Calculated properties

| compound | symmetry | case | functional | volume [Å³/atom] | observed |
|---|---|---|---|---|---|
| tetragonal La2PdGa | P4/mmm | - | PBEsol | 25 | - |
| trigonal La3Hf4N3 | P-3 | - | r²SCAN | 20 | - |
| orthorhombic La2CuGa3 | Fmmm | - | r²SCAN | 23 | - |
| monoclinic TlHgPS4 | P2_1/m | - | r2SCAN+rVV10 | 24 | - |
| Pb5Se4Te | R3m | - | BEEF-vdW | 42 | - |
| orthorhombic HgCd2ZnSe4 | Pmn2_1 | - | r2SCAN+rVV10 | 27 | - |
| YNiGaS4 | Pnma | - | r2SCAN+rVV10 | 21 | - |
| LaY2Ag4Sn4 | Immm | - | r²SCAN | 24 | - |
| wurtzite magnesium monosulfide | - | - | r²SCAN | 23 | MgS (Fm-3m): volume 17.61 Å³/atom (diffraction) |
| tetragonal LiYF4 (lithium yttrium tetrafluoride) | I4_1/a | - | LDA | 11 | volume 11.93 Å³/atom (diffraction) |
| AgAl0.233Sc0.767O2 | R-3m | random substitutional alloy | r²SCAN | 13 | - |
| rhombohedral Sc3In3HfSe8 | R-3m | - | r²SCAN | 27 | - |